Calculated properties

According to derived from Berry phases for the Born charges (r2SCAN+U), CaVO2 (R-3m) has a largest principal Born charge of V of 1.89 e. At the LDA level, rock-salt ScS (Fm-3m) shows a volume of 16.6 Å³ per atom. Experimentally, it has a volume of 17.23 Å³/atom (diffraction). At the r2SCAN+rVV10 level, HgZnGa3As3Se2 (Cm) shows a density of 6.04 g/cm³, an energy above competing phases of 26 meV/atom and a cohesive energy of 3.08 eV/atom. At the r2SCAN level, SrPdAl$_4$ intermetallic (Cmcm) shows a mean Bader charge (Sr) of 1.24 e, a mean Bader charge (Pd) of -3.38 e and a mean Bader charge (Al) of 0.54 e.